Simulation summary

Experiment gives CoB (Pnma) a volume of 7.86 Å³/atom (diffraction). When CoB (cobalt monoboride) (space group Pnma) is calculated with PBE, the average volume per atom is 7.7 Å³ per atom.

We ran r2SCAN on Hf3MoC4 (space group R-3m) and found that its average volume per atom is 11.9 Å³ per atom.

In experiments on unstrained BaS (Fm-3m), the volume is 32.58 Å³/atom (diffraction). We ran PBEsol on rock-salt BaS (space group Fm-3m) (+0.8% biaxial strain in the (001) plane) and found that its average volume per atom is 32.4 Å³ per atom.

When CaSb2Zn2 (P-3m1) is measured, the volume is 25.50 Å³/atom (diffraction). When CaSb2Zn2 (space group P-3m1) is calculated with PET-OMat-S (machine-learned potential), the average volume per atom is 26.2 Å³ per atom.

We ran r2SCAN on B2Ir2Tb (space group Fddd) and found that its average volume per atom is 14.6 Å³ per atom.

When CrNi4V (space group Pmmm) is calculated with r2SCAN, the average volume per atom is 11.1 Å³ per atom.

We ran r2SCAN on Sc6Co2In (space group Immm) and found that its average volume per atom is 20.3 Å³ per atom.

When KSnP (space group P63mc) is calculated with PBEsol, the average volume per atom is 28.8 Å³ per atom.